Niobium (Nb) has a first ionization potential of 6.76 eV. The measured first ionization potential of molybdenum (Mo) is 7.09 eV.